PtB2S4O16 (P-1)
functional: hybrid DFT (HSE06)
theoretical Eg (1L): 4.73 eV

AgLaBaS3 (Cmcm, orthorhombic)
functional: DFT (LDA)
remark: doubtful: it includes the strain energy of another functional's geometry
formation energy from the elements: -1.79 eV/atom

CoHf2B2 (Cmmm, orthorhombic)
functional: r²SCAN + spin-orbit coupling
orbital magnetic moment of cobalt with spins along the b axis: 0.074 Bohr magnetons
orbital moment μL of Co for spins parallel to the a axis: 0.081 Bohr magnetons

InGaO3 (P61)
functional: DFT (r2SCAN)
atomic volume: 15.9 Å³ per atom
experiment: InGaO3 (P63/mmc): volume = 11.42 Å³/atom (diffraction)

Zn6AgPt5 (Cmmm, orthorhombic)
functional: hybrid DFT (HSE06)
density of states N(E) averaged over approximately EF ± 0.4 eV: 0.187 states/eV per atom

PtFeMn2 (I-4m2, tetragonal)
functional: DFT (r2SCAN)
m(Fe): 2.91 Bohr magnetons
m(Pt): 0.15 Bohr magnetons

MgAuF6 (C2/c)
functional: hybrid DFT (HSE06)
largest sphere-integrated Au moment magnitude: 0.43 Bohr magnetons
largest sphere-integrated F moment magnitude: 0.20 Bohr magnetons

AlCuSeS (Cc, monoclinic)
functional: DFT (r2SCAN)
volumetric mass density: 4.21 g/cm^3
E_hull (compound itself excluded from the hull): 5 meV atom⁻¹
crystal binding energy relative to isolated atoms: 4.10 eV/atom

Im-3m Fe(100) on Amm2 KNbO3(100), fit 2
functional: r²SCAN+rVV10
shortest distance across the interface: 2.03 Å
potential step due to the interface dipole: 1.68 eV

Ag2CdGeS4 (Pmn21)
functional: r²SCAN shifted to the HSE06 gap
refractive index na at 589 nm: 2.56
RI at 589 nm (along b): 2.77
RI at 589 nm (along c): 2.77

Ta2Ge (I4/mmm, tetragonal)
functional: MS-B86bl
density of states N(E) averaged over approximately EF ± 0.2 eV: 0.468 states/eV per atom
average Fermi velocity: 5.447 10⁵ m/s

Na2K2PoTe (P4/nmm, tetragonal)
functional: DFT (LDA)
modulus of rigidity (Hill average): 10.38 GPa
Young's modulus (Voigt–Reuss–Hill average): 26.67 GPa
C11: 37.47 GPa
C12: 9.60 GPa
C13: 14.96 GPa

Pb3Zr5Sb (P6_3/mcm, hexagonal), In dopant on a Pb site, 1 out of 12
functional: DFT (r2SCAN)
substitution energy E_sub: 0.03 eV

H2SO4 (C2/c)
functional: r²SCAN+rVV10 shifted to the HSE06 gap
direct absorption onset at α = 1 μm⁻¹: 9.43 eV
theoretical absorption onset relative to the band gap: 1.06 eV
direct absorption onset at α = 10 μm⁻¹: 10.16 eV
absorption coefficient at 589 nm from direct transitions: 0.00 per μm
ideal solar cell efficiency for a 0.5 μm thick absorber with direct absorption only: 0.0 %

YGa2 on an O-terminated diamond(001) substrate
functional: r²SCAN with HSE06 band edges
remark: this method failed its lab check
n-type barrier height: 4.03 eV
p-type barrier height: 1.27 eV

Al2La6O (Fm-3m, cubic), ε_[110] = +0.75%, uniaxial
functional: hybrid DFT (HSE06)
atomic volume: 29.3 Å³ per atom

C22H18N4O2S2 (P-1, triclinic)
functional: hybrid DFT (HSE06)
theoretical min. direct gap: 2.78 eV
bandgap calculated with spin–orbit coupling (SOC): 2.77 eV

BiSnIn2Au4 (Fmmm, orthorhombic)
functional: DFT (r2SCAN)
principal EFG component Vzz at the In site: -2.95 ×10²¹ V/m²
asymmetry parameter η of the In EFG tensor: 0.45
abs(CQ) for In: 55.0 MHz
frequency of the uppermost In NQR line: 9.01 MHz
principal EFG component Vzz at the Sn site: -7.63 ×10²¹ V/m²
asymmetry parameter η of the Sn EFG tensor: 0.73

zircon (ZrSiO4), F dopant on an O site next to a Si vacancy
functional: PBE0
remark: F_O–v_Si can rearrange into a lower defect; v_Si can rearrange into a lower defect
binding energy of the complex (F_{O}^+ + V_{Si}^4- -> (F_{O}-V_{Si})^3-, positive means attraction): 3.28 eV

Al7Ga6Y4 (Im-3m, cubic)
functional: DFT (r2SCAN)
atomic volume: 19.0 Å³ per atom

rocksalt barium monotelluride (Fm-3m, cubic)
functional: HSE06 + spin-orbit coupling
S (undoped, τ ∝ 1/DOS, 900 K): -343 μV/K

SrGa2SiN4 (I-42m)
functional: DFT (PBEsol)
lowest zone-centre optic mode frequency (negative when imaginary): 180.5 cm^-1
average high-frequency dielectric constant: 6.410
directionally averaged lattice thermal conductivity κL at 300 K: 14.45 W m-1 K-1
phonon thermal conductivity perpendicular to the c-axis at 300 K: 16.46 W m-1 K-1
κL along the c axis at 300 K: 10.44 W m-1 K-1
isotopically pure lattice thermal conductivity κ_pure at 300 K, averaged over x, y and z: 14.63 W m-1 K-1

Si–La–O–N glass (32.5 at.% Si, 6.7 at.% La, 32.2 at.% O and 28.6 at.% N)
functional: r²SCAN+rVV10
remark: a learned potential made the glass; this method failed its lab check; its conductivities tend to be low
thermal conductivity (Allen-Feldman, 100 K): 0.365 W m-1 K-1
thermal conductivity (Allen-Feldman, 150 K): 0.551 W m-1 K-1
thermal conductivity (Allen-Feldman, 200 K): 0.691 W m-1 K-1
thermal conductivity (Allen-Feldman, 250 K): 0.796 W m-1 K-1
thermal conductivity (Allen-Feldman, 400 K): 0.983 W m-1 K-1
thermal conductivity (Allen-Feldman, 500 K): 1.05 W m-1 K-1

MgZnTe2 (P-4m2), holes
functional: r²SCAN + spin-orbit coupling
S at carrier concentration 1e+18 cm⁻³ and T = 600 K: 600 μV/K
S at carrier concentration 1e+19 cm⁻³ and T = 600 K: 403 μV/K
S at carrier concentration 1e+20 cm⁻³ and T = 600 K: 214 μV/K
S at carrier concentration 1e+21 cm⁻³ and T = 600 K: 78 μV/K